Simulation summary

r²SCAN gives ZrZnGe (zirconium zinc germanide) in No. 129 a small-sphere absorption in water over the 400–700 nm range of 11 μm²/μm³ and a small-sphere absorption in water over the 700–1350 nm range of 5.3 μm²/μm³.
Experiment gives Na3P (P63/mmc) a bulk modulus of 26.5 GPa (hexagonal Na3As-type, powder, 300 K, XRD pressure-volume data). r²SCAN gives hexagonal sodium phosphide in No. 194 an incompressibility of 27 GPa.